DFT results

compound; symmetry; case; measured; theory; remark; result
ZnZr(SO4)3; R3c; -; -; r2SCAN; -; "electrons per atom (filled shells, Zn 3d) 10; band centre from the valence band top (filled shells, Zn 3d) -3.37 eV; electrons per atom (filled shells, Zr 4d) 1.8; band centre from the valence band top (filled shells, Zr 4d) -4.62 eV; electrons per atom (filled shells, S 3p) 1.2; band centre from the valence band top (filled shells, S 3p) -6.29 eV"
Ti5Co6Al; Immm; -; -; r2SCAN; -; "resistivity times mean free path along worst axis 24.7 ×10⁻¹⁶ Ω m²; spin polarisation of current 76 %"
K2NaInBr4; P2/m; -; -; r2SCAN+rVV10; -; "field gradient Vzz (Na) 0.124 ×10²¹ V/m²; field gradient's asymmetry (Na) 0.16; quadrupole coupling size (Na) 0.311 MHz; highest NQR line (Na) 0.156 MHz; field gradient Vzz (In) -1.07 ×10²¹ V/m²; field gradient's asymmetry (In) 0.44"
InGaAlN3; Cm; (010)-plane biaxial strain: -0.8%; -; SevenNet-0 (machine-learned potential); -; "energy relative to the unstrained cell 1.780 meV/atom; mean in-plane stress, positive in tension -2.854 GPa"
V6CrGe; Pm-3; -; -; LDA; doubtful: it includes the strain energy of another functional's geometry; energy of formation -0.20 eV/atom
CoPdGe4; R-3m; neutral Pd vacancy (V_Pd), relative to the pure elements, supercell of 24 atoms; -; r2SCAN; -; defect formation energy 1.80 eV
Y2PSe; Pmmn; -; -; r2SCAN; -; "daylight through a 10 nm film 80 %; width of hyperbolic range 0.00 eV; mean interband ε2 from 800 to 2500 nm 10"
amorphous Bi28Ti7Te65 oxide; -; -; -; r2SCAN+rVV10; a learned potential made the glass; "Cahill-Pohl minimum thermal conductivity at 300 K 0.52 W/(m K); Cahill-Pohl minimum thermal conductivity at high temperature 0.53 W/(m K); longitudinal speed of sound 2.92 km/s; transverse speed of sound 1.61 km/s"
Ba2Ca2P2O; I4/mmm; -; -; SCAN; -; volume 25.7 Å³/atom
CoTeO3; Pnma; -; -; r2SCAN+U; -; volume 12.2 Å³/atom
Sr2Si5N8; Cc; -; Sr2Si5N8 (Pmn21): optical gap 4.68 eV (at an unstated temperature, by diffuse reflection, on a powder); r2SCAN+rVV10; -; calculated band gap 3.62 eV
chalcopyrite AgInSe2; I-42d; -; -; r2SCAN+rVV10; -; lattice thermal conductivity in its best direction at 300 K by the Boltzmann equation in r2SCAN 0.59 W/(m K)
monolayer SnS2 on Ta(100); -; -; -; r2SCAN+rVV10; the sheet didn't stay whole; "unrelaxed work of separation 8.808 J/m²; spacing 1.252 Å; work function of the contact 3.927 eV; change of vacuum level on adding the sheet 1.765 eV"
Al3Ni4; I4/mmm; -; -; HSE06; -; calculated band gap 0.00 eV
a-Ga0.6Hf0.4O1.03N0.44 on SiGe3; -; -; -; r2SCAN with hybrid band edges; "a learned potential made the glass; this method failed its lab check"; "electron barrier 0.94 eV; hole barrier 2.383 eV"
normal spinel Mg2SnO4; Fd-3m; -; -; PBEsol; -; "lowest optical phonon at the zone centre (negative if imaginary) 145.5 cm⁻¹; mean lattice thermal conductivity at 300 K 25.74 W/(m K); mean lattice thermal conductivity at 300 K with a single isotope of each element 26.89 W/(m K)"
SrAg2Ge2; I4/mmm; -; -; r2SCAN; -; "thermal pressure at 300 K (a) 3.8 MPa/K; thermal pressure at 300 K (b) 3.8 MPa/K; thermal pressure at 300 K (c) 3.4 MPa/K"
pyrochlore NaSbO3; -; -; volume 13.27 Å³/atom (diffraction); r2SCAN; -; volume 13.5 Å³/atom
C17H14FIO2S; P-1; -; -; r2SCAN+rVV10; -; mean electron mass 17.00 m_e
Sc2Pd4GaSi; Amm2; -; -; r2SCAN; -; resistivity times mean free path along worst axis 39.1 ×10⁻¹⁶ Ω m²
TmIr3B2; P6/mmm; (11-21) surface, ending in half a plane of Ir over TmIr2B2; -; r2SCAN; -; work function 4.79 eV
Mn4ZnC2As; P-6m2; -; -; r2SCAN with spin–orbit coupling; -; "magnetic anisotropy constant -0.67 MJ/m³; magnetic anisotropy energy -0.095 meV per magnetic atom"
C7H10ClN3O3S; P-1; -; -; r2SCAN+rVV10; -; "electron mass (at 2° from the normal to the bc plane) 6.2 m_e; electron mass (at 2° from b) 14 m_e"
Ti4Nb3Al9; P4/mmm; -; -; r2SCAN; -; volume 16.2 Å³/atom